{"formula": "LaMg9Ni3", "sg": "C2/m", "xc": "DFT (r2SCAN)", "calculated VBM–CBM gap [eV]": 0.00}
{"formula": "C10H8N4O2", "sg": "P2_1/c", "xc": "hybrid DFT (HSE06)", "calculated VBM–CBM gap [eV]": 2.29}
{"formula": "K3BiPu2S6", "sg": "C2/m", "xc": "r²SCAN+rVV10", "calculated VBM–CBM gap [eV]": 0.85}
{"formula": "chalcopyrite AgAlSe2", "sg": "I-42d", "case": "-1.6% uniaxial strain along [110]", "xc": "r²SCAN0", "calculated VBM–CBM gap [eV]": 3.29, "lab value": "unstrained AgAlSe2 (I-42d): band gap 2.5 eV"}
{"formula": "B1 NaF", "case": "+1.5% biaxial strain in the (111) plane", "xc": "HLE17", "calculated VBM–CBM gap [eV]": 8.35, "lab value": "unstrained NaF (Fm-3m): band gap 11.5 eV"}
{"formula": "YRu", "sg": "Pm-3m", "case": "-0.75% uniaxial strain along [111]", "xc": "MN12-SX", "calculated VBM–CBM gap [eV]": 0.00}
{"formula": "chalcopyrite MgSiP2", "xc": "r²SCANh", "calculated VBM–CBM gap [eV]": 2.08, "lab value": "band gap 2.03 eV (chalcopyrite)"}
{"formula": "SnSe2", "sg": "I-42d", "xc": "TASK", "calculated VBM–CBM gap [eV]": 2.55, "lab value": "SnSe2 (phase not stated): band gap 1.0 eV (single crystal, indirect, forbidden transitions, optical absorption)"}